Computed values

At the r2SCAN level, 2H-CuCoO2 shows a volume of 9.8 Å³/atom. In experiments on CuCoO2 (R-3m), the volume is 10.05 Å³/atom (diffraction).
At the r2SCAN+rVV10 level, Mg3ZnS3Br2 (R3m) (spin polarisation off) shows a volume of 20.9 Å³/atom.
According to r2SCAN, Y4MgAg3 (Im-3m) has a volume of 24.6 Å³/atom.
At the r2SCAN level, Mn3Pd3Si2As (P-62m) shows a volume of 14.9 Å³/atom.